{"formula": "Na2S", "sg": "Pnma", "case": "compare: structure", "xc": "RPBE", "V0 (RPBE) [Å3/atom]": 22.92, "energy of formation E_f at the RPBE level [eV per atom]": -1.000, "lab value": "Na2S (Fm-3m): volume 23.39 Å³/atom (diffraction), formation enthalpy -373.2 kJ/mol (298 K)"}
{"formula": "calcium chromium ruthenium oxide (Ca2CrRuO6)", "sg": "R-3", "xc": "r2SCAN+U", "magnetization M [Bohr magnetons per atom]": 0.00}
{"formula": "boron nitride (BN)", "sg": "P-6m2", "case": "two-dimensional (2D) nanosheet, 2 layers thick", "xc": "revPBE", "remark": "doubtful: it includes the strain energy of another functional's geometry", "cleaving energy [J m-2]": -0.23}
{"formula": "layered hexagonal aluminum nitride", "sg": "P6_3/mmc", "xc": "r2SCAN+rVV10", "calculated bandgap [eV]": 4.01, "lab value": "AlN (phase not stated): band gap 6.28 eV (5 K, direct, optical absorption)"}
{"formula": "Cs2Zn3TeS3", "sg": "Cc", "xc": "r2SCAN+rVV10", "mass density [g cm⁻³]": 4.60, "E_hull (compound itself excluded from the hull) [meV atom⁻¹]": 27, "cohesive energy [eV per atom]": 3.12}
{"formula": "strontium thorium antimonide (SrThSb)", "sg": "I4/mmm", "xc": "r2SCAN+rVV10", "largest atom-resolved magnetic moment [Bohr magnetons]": 0.21, "net magnetization [T]": 0.11, "absolute value of the spin polarization at EF [%]": 11}
{"formula": "Hf2TaC3", "sg": "P-3m1", "xc": "r2SCAN", "softest optical mode frequency at q = 0 (negative if unstable) [cm-1]": 99.41}
{"formula": "B2 ZrRu", "case": "(001) plane strained biaxially by +3%", "xc": "PBEsol", "remark": "doubtful", "average Fermi velocity [10⁵ m/s]": 5.503}
{"formula": "AgGa2Te3I", "sg": "Cm", "xc": "HSE06", "calculated bandgap [eV]": 1.32}
{"formula": "lithium bismuth oxide (LiBiO2)", "sg": "P2_1/m", "xc": "r2SCAN+rVV10", "magnetization M [Bohr magnetons per atom]": 0.00}
{"formula": "BaSrCdSb2", "sg": "Cmc21", "xc": "HSE06", "average volume per atom [Å3/atom]": 35.7}
{"formula": "potassium lanthanum aluminum fluoride (KLaAlF7)", "sg": "P2_1", "xc": "r2SCANh", "average volume per atom [Å3/atom]": 13.7}
{"formula": "calcite-type ferric borate", "xc": "PBE", "largest atom-resolved magnetic moment [Bohr magnetons]": 3.72, "net magnetization [T]": 0.00, "energy advantage of parallel spin alignment over the best alternative arrangement [meV per magnetic atom]": -258, "lab value": "ordered moment 4.7 μB (for Fe, at 77 K), saturation magnetisation 0.0115 T (300 K, weak net magnetisation of antiferromagnet)"}
{"formula": "CsK2Sc(PO4)2", "sg": "P-3m1", "xc": "r2SCAN", "calculated min. direct gap [eV]": 4.86}
{"formula": "ZrTaCN", "sg": "P3m1", "xc": "PBEsol", "elastic stiffness coefficient c13 [GPa]": 151.9, "elastic stiffness coefficient c33 [GPa]": 582.8, "elastic stiffness coefficient c44 [GPa]": 131.5, "isotropically averaged Drude plasma energy [eV]": 4.120, "ωp (basal plane) [eV]": 3.433, "intraband plasma energy for polarisation parallel to the c axis [eV]": 5.230}
{"formula": "Pu-Co-Ga compound PuCoGa5", "sg": "P4/mmm", "xc": "r2SCAN", "mass density [g cm⁻³]": 9.03, "E_hull (compound itself excluded from the hull) [meV atom⁻¹]": -42, "cohesive energy [eV per atom]": 3.59, "total density of states (TDOS) at EF [per eV per atom]": 0.48}